Computed values

* Zr<sub>2</sub>HfN<sub>3</sub> [P-3m1, No. 164]: PET-OMat-S (machine-learned potential) lowest Γ-point phonon frequency excluding acoustic modes (imaginary reported as negative) 111.3 cm^-1
* AlSrSbTe<sub>4</sub> [P2<sub>1</sub>/m, No. 11]: r2SCAN theoretical VBM–CBM gap 1.50 eV
* AlBa<sub>3</sub>S<sub>4</sub>Cl [Pnma, No. 62]: r2SCAN+rVV10 magnetization M 0.00 μB/atom
* Hf<sub>2</sub>CuSb<sub>3</sub> [P-4m2, No. 115], neutral Sb vacancy (8-fold site), 24-atom cell, from the pure elements: PET-MAD-S 1.6 (machine-learned potential) formation energy 3.01 eV
* Sn<sub>3</sub>Pb<sub>2</sub>NbCs<sub>2</sub> [Cmcm, No. 63]: r2SCAN cell volume per atom 44.8 A^3/atom
* L12 Al<sub>3</sub>Sc, at 2.5 GPa: PBEsol cell volume per atom 16.4 A^3/atom
* SnSr<sub>3</sub>GeN<sub>2</sub> [P2<sub>1</sub>/m, No. 11]: PBEsol magnetization M 0.00 μB/atom
* SrPdIn4 [Cmcm]: r2SCAN, for the best-conducting or the mean polarisation first plasmon energy E<sub>p</sub> (best-conducting or mean polarisation) 11.37 eV
* MgGeN<sub>2</sub> [R-3m, No. 166], -1.5% biaxial strain in the (0001) plane: HSE06@PBE theoretical E<sub>g</sub>^dir 4.312 eV [expt.: MgGeN2 (Pna21): band gap = 4.28 eV (film, optical transmittance)]
* B<sub>2</sub>SO<sub>6</sub> [C2, No. 5]: r2SCAN+rVV10 minimum optical vibrational frequency 49 cm^-1, maximum zone-center phonon frequency with LO-TO splitting 1566 cm^-1, combined spectral width of the hyperbolic regions 646 cm^-1, lowest IR-active phonon frequency 545 cm^-1
* Zr<sub>3</sub>Si [Pm-3m, No. 221]: LDA (VWN) mean density of states in a window of roughly ±0.2 eV centred on E<sub>F</sub> 1.045 states/eV per atom, average Fermi velocity 3.562 10⁵ m/s
* VLiO<sub>3</sub> [C2/m, No. 12], no spin: r2SCAN+U mass density 3.04 g cm⁻³ [expt.: VLiO3 (monoclinic, C2/c): density = 3.0005 g/cm³]
* Ga3InSb4 [P-43m]: PBEsol (remark: doubtful) VRH shear modulus G 22.66 GPa, Hill Young's modulus E<sub>H</sub> 58.85 GPa, elastic stiffness constant C<sub>11</sub> 71.18 GPa, elastic stiffness constant C<sub>12</sub> 37.42 GPa, elastic stiffness constant C<sub>44</sub> 27.60 GPa, Poisson's ratio (Hill) 0.298
* BaK<sub>2</sub>O<sub>2</sub> [C2/c, No. 15]: HSE06 theoretical minimum direct band gap 2.55 eV, mass density 3.41 g cm⁻³, decomposition energy ΔE<sub>d</sub> (compound minus competing phases) 42 meV atom⁻¹
* SrAlGe [P63/mmc]: r2SCAN cell volume per atom 25.4 A^3/atom
* FePSe [P2<sub>1</sub>/c, No. 14]: HSE06 theoretical VBM–CBM gap 2.09 eV
* fluorite-type Al<sub>2</sub>Pt, +2.4% biaxial strain in the (110) plane, other dimensions held: PBE mean density of states in a window of roughly ±0.2 eV centred on E<sub>F</sub> 0.410 states/eV per atom, average Fermi velocity 9.655 10⁵ m/s, elastic strain energy 17.14 meV atom⁻¹, half-trace of the in-plane stress tensor (compression negative) 6.152 GPa
* AcTeSe [Immm, No. 71]: r2SCAN+rVV10 minimum plasma frequency over polarization directions 0.16 eV, integrated solar absorptance A<sub>sol</sub> of an optically flat surface 66 %, localized surface plasmon resonance quality factor −ε<sub>1</sub>/ε<sub>2</sub> at 1064 nm 1.04, optical reflectivity at a wavelength of 1064 nm 42 %, T<sub>vis</sub> (daylight, 10 nm thick film) 89 %, polarization contrast in reflectance at 1064 nm 73 points
* Mn<sub>2</sub>PbO<sub>4</sub> [Ama2, No. 40]: r2SCAN+U+rVV10 mass density 7.33 g cm⁻³, decomposition energy ΔE<sub>d</sub> (compound minus competing phases) 50 meV atom⁻¹
* LaZnGa [P63/mmc]: r2SCAN elastic shear modulus 46 GPa, elastic modulus 112 GPa
* RbScP2O7 [R3m]: PBEsol formation energy from the elements -2.69 eV per atom
* SnGd<sub>6</sub>Sb [Fm-3m, No. 225]: r2SCAN magnetization M 6.06 μB/atom
* AgYTe<sub>2</sub> [P-3m1, No. 164]: r2SCAN+rVV10 magnetization M 0.00 μB/atom
* LuGeF<sub>7</sub> [P2<sub>1</sub>/c, No. 14]: HSE06 theoretical minimum direct band gap 8.37 eV